Values from experiment

Na10CaSn12 (I-43m, Z = 2, 293 K, diffraction) by measurement -> conventional cell volume 1400 Å³
Sm2O3 (cubic C-type (bixbyite), Ia-3, 80 atoms per cell) by measurement -> conventional cell volume 1310 Å³
CeH18C5ClO10 (P-1, 70 atoms per cell, 100 K, diffraction) by measurement -> conventional cell volume 656 Å³
CeNi4In (MgCu4Sn type, F-43m, 24 atoms per cell) by measurement -> conventional cell volume 351 Å³
K2IrBr6 (P4/mnc, 18 atoms per cell, 140 K, synchrotron powder XRD) by measurement -> conventional cell volume 537 Å³
LiAlSi (MgAgAs type, F-43m, 12 atoms per cell) by measurement -> conventional cell volume 208 Å³
BaSnO3 (cubic perovskite, Pm-3m, 5 atoms per cell) by measurement -> conventional cell volume 70 Å³
Ba5Dy8Zn4O21 (I4/m, 76 atoms per cell, diffraction) by measurement -> conventional cell volume 1090 Å³
SmPd3S4 (NaPt3O4 type, Pm-3n, Z = 2, powder diffraction) by measurement -> conventional cell volume 297 Å³
Pb10(VO4)6F2 (apatite, P63/m, Z = 1) by measurement -> conventional cell volume 650 Å³
Cs2AgInCl6 (cubic double perovskite (elpasolite), Fm-3m, Z = 4, powder XRD) by measurement -> conventional cell volume 1150 Å³
FeAs (Pnma, 8 atoms per cell, diffraction) by measurement -> conventional cell volume 110 Å³
Nb3Pt (W3O type (cP8), Pm-3n, 8 atoms per cell, polycrystal, X-ray diffraction) by measurement -> conventional cell volume 137 Å³
Ce5In4Pt2 (Pbam, 22 atoms per cell, 291 K, diffraction) by measurement -> conventional cell volume 582 Å³
BaH2C2O5 (C2/m, 40 atoms per cell, 293 K, diffraction) by measurement -> conventional cell volume 462 Å³
GdB4 (tetragonal, P4/mbm, Z = 4) by measurement -> conventional cell volume 206 Å³